Calculated properties

compound, space group, system, theory, volume [Å³/atom], experiment
CeLaCd3Pb3, P-4m2, +1.2% biaxial strain in the (100) plane, SevenNet-0 (machine-learned potential), 28.3, -
Ti2Se, P63/mmc, -, GGA-PBEsol, 16.9, Ti2Se (Pnnm): volume = 16.46 Å³/atom (diffraction)